Computed values

Cs6SI4 (space group R-3c) by r2SCAN+rVV10 → ΔEf -1.62 eV/atom
SrAl2O4 (strontium monoaluminate) (space group Pnma) by LDA (remark: doubtful: it includes the strain energy of another functional's geometry) → ΔEf -3.28 eV/atom; vs experiment: SrAl2O4 (P21): formation enthalpy -2340.5 kJ/mol, or -3.4654 eV/atom (298 K)
La4AsTe3 (space group Cmmm) by r2SCAN+rVV10 → ΔEf -1.87 eV/atom
Y5BiSe5 (space group C2/m) by r2SCAN+rVV10 → ΔEf -1.93 eV/atom
ordered CrSn0.5Ge0.5 (space group Pmc21) by r²SCAN → ΔEf 0.13 eV/atom
Pt2Ag4Au5 (space group C2/m) by r²SCAN → ΔEf -0.05 eV/atom
CaCuO3 (space group Pnma) by r²SCAN → ΔEf -1.53 eV/atom
PtBi3Te (space group P21/m) by r2SCAN+rVV10 → ΔEf -0.15 eV/atom
Cu3SbSe3 (space group Pnma) by optB88-vdW → ΔEf -0.13 eV/atom; vs experiment: formation enthalpy -164 kJ/mol (at 298 K, by electromotive force measurements)
Be3CoS4 (space group I-42m) by r²SCAN → ΔEf -1.00 eV/atom
Cd2Zn3SSe4 (space group R3m) by r²SCAN → ΔEf -0.81 eV/atom
MoCo8 (space group I4/mmm) by rev-vdW-DF2 (remark: doubtful: it includes the strain energy of another functional's geometry) → ΔEf 0.04 eV/atom
Mg2AuAg (space group P4/mmm) by OFR2 → ΔEf -0.40 eV/atom
Ba3ZrNb2O9 (space group P-3m1) by r²SCAN → ΔEf -3.26 eV/atom
HfTeSe4 (space group P2/m) by LAK (remark: doubtful: it includes the strain energy of another functional's geometry) → ΔEf -0.67 eV/atom
DyRu2BP (space group Cmcm) by MACE-MPA-0 (machine-learned potential) → ΔEf -0.73 eV/atom